Calculated properties

According to PBEsol, harmonic, at constant volume, CuSiP2 in I-42d has a vibrational heat capacity at 298 K from PBEsol harmonic phonon calculations of 84.8 J/(mol K). At the PET-OMAD-S (machine-learned potential) level, galena (PbS) in Fm-3m (at 2 GPa) shows an average linear thermal expansion coefficient at 300 K of 18.21 10⁻⁶/K, an overall Grueneisen parameter (T = 300 K) of 2.074, a heat capacity at constant pressure (300 K) of 49.88 J/(mol K) and a 298.15 K entropy of 88.32 J/(mol K). Experiment gives PbS (Fm-3m) at ambient pressure a standard entropy of 91 J/(mol K) (298 K). Experiment gives PbS (cubic, Fm-3m) at ambient pressure a linear thermal expansion coefficient of 20.3 10⁻⁶/K. Experiment gives PbS (galena, Fm-3m) at ambient pressure a Grüneisen parameter of 1.94 and a heat capacity of 49.6 J/(mol K) (273 K). According to a learned potential, harmonic, on a structure that the potential relaxed and DFT didn't, Nb3AsTe3 in P63/m (element: Te) has an upper edge divided by lower edge of the lowest-frequency gap in the phonon spectrum computed with a machine-learning force field (1 without a gap) of 1.03, an EZP (ML potential) of 30.3 meV atom⁻¹, a S_vib (298 K, MLIP) of 237.3 J/(mol K), a MLIP-predicted mean tellurium phonon frequency of 132 1/cm and a one-dimensional root-mean-square displacement of tellurium at 298 K (MLIP) of 0.075 angstrom. At the PET-OMAD, anharmonic (SCPH), at 300 K, on a structure that the potential relaxed and DFT didn't level, MgZn₃Te₄ in I4̄2m (temperature: 300) shows a mean atomic volume at 300 K by SCPH with a machine-learned force field (MLFF) of 29.52 Å³ per atom and a vibrational entropy at 300 K from SCPH with a machine-learning potential of 327.2 J/(mol K). At the DFT-PBEsol level, BAlP₂ in P4̄m2 shows a 298.15 K entropy of 65.40 J/(mol K). At the a learned potential, harmonic, on a structure that the potential relaxed and DFT didn't level, Mo₇O(P₂O₇)₆ in P1 shows an upper edge divided by lower edge of the lowest-frequency gap in the phonon spectrum computed with a machine-learning force field (1 without a gap) of 1.06, an EZP (ML potential) of 96.7 meV atom⁻¹ and a S_vib (298 K, MLIP) of 942 J/(mol K). According to r²SCAN, quasi-harmonic to first order, at constant pressure, with the electrons' part, if any, La₃Au₄Si₄ in Immm has a Cp(300 K) from r2SCAN of 267 J/(mol K). According to PET-MAD corrected by r²SCAN, by thermodynamic integration, YAl2 in Fd-3m has a melting point of 1850 K, an enthalpy of fusion from a DFT-corrected potential of 91.8 kJ/mol and a ΔV/V on melting (DFT-corrected MLIP) of 12.4 %. In the lab, YAl2 (Fd-3m) shows a melting point of 1758 K. At the a learned potential, harmonic, on a structure that the potential relaxed and DFT didn't level, Yb₂VO₄ in P4₂/ncm shows an upper edge divided by lower edge of the lowest-frequency gap in the phonon spectrum computed with a machine-learning force field (1 without a gap) of 1.06, an EZP (ML potential) of 55.8 meV atom⁻¹ and a S_vib (298 K, MLIP) of 165.9 J/(mol K). At the DFT-PBEsol level, rock-salt potassium fluoride (KF) shows an average linear thermal expansion coefficient at 300 K of 32.32 10⁻⁶/K, an overall Grueneisen parameter (T = 300 K) of 1.579, a heat capacity at constant pressure (300 K) of 49.36 J/(mol K) and a 298.15 K entropy of 66.36 J/(mol K). As measured, it has a linear thermal expansion coefficient of 34.8 10⁻⁶/K (300 K), a Grüneisen parameter of 1.45 (298.15 K, thermodynamic), a heat capacity of 49 J/(mol K) (300 K) and a standard entropy of 66.57 J/(mol K) (298 K). According to DFT-PBEsol, L12 CuPd₃ has an average linear thermal expansion coefficient at 300 K of 11.02 10⁻⁶/K, an overall Grueneisen parameter (T = 300 K) of 2.201, a heat capacity at constant pressure (300 K) of 99.60 J/(mol K) and a 298.15 K entropy of 137.80 J/(mol K). At the r²SCAN+U, harmonic, at constant volume level, LuTiO₃ in Pnma shows a phonon heat capacity at 298 K in the harmonic approximation (r2SCAN+U) of 98.0 J/(mol K). At the PET-OMAD, anharmonic (SCPH), at 300 K (on a structure that the potential relaxed and DFT didn't) level, RbSbTe₂ in R3̄m (temperature: 300) shows a mean atomic volume at 300 K by SCPH with a machine-learned force field (MLFF) of 37.27 Å³ per atom and a vibrational entropy at 300 K from SCPH with a machine-learning potential of 204.8 J/(mol K). According to DFT-PBEsol, BaMg₂Sb₂ in C2/m has an average linear thermal expansion coefficient at 300 K of 13.03 10⁻⁶/K, an overall Grueneisen parameter (T = 300 K) of 1.235, a heat capacity at constant pressure (300 K) of 121.05 J/(mol K) and a 298.15 K entropy of 195.85 J/(mol K). According to self-consistent phonons (a learned potential corrected by r²SCAN, on DFT's structure as the potential relaxed it when warm), BaCuScTe₃ in Cmcm (temperature: 190) has a vibrational entropy at 190 K by SCPH in a potential corrected to r2SCAN of 199.2 J/(mol K) and a lowest temperature of dynamical stability from SCPH with an r2SCAN-corrected MLIP of 0.0 K. According to PBEsol, harmonic, Tl₂DyCuTe₃ in R3m (element: Cu) has an edge ratio ν_high/ν_low of the lowest-frequency vibrational band gap calculated with PBEsol (1 if no gap opens) of 1.09, a harmonic ZPVE at the GGA-PBEsol level of 15.5 meV atom⁻¹, a harmonic lattice entropy at 298 K from PBEsol phonons of 364.7 J/(mol K), a vibrational heat capacity at 298 K from PBEsol harmonic phonon calculations of 171.5 J/(mol K), a PBEsol copper phonon band center of 121 1/cm and a Cu RMS thermal displacement per Cartesian direction at 298 K from PBEsol of 0.152 angstrom.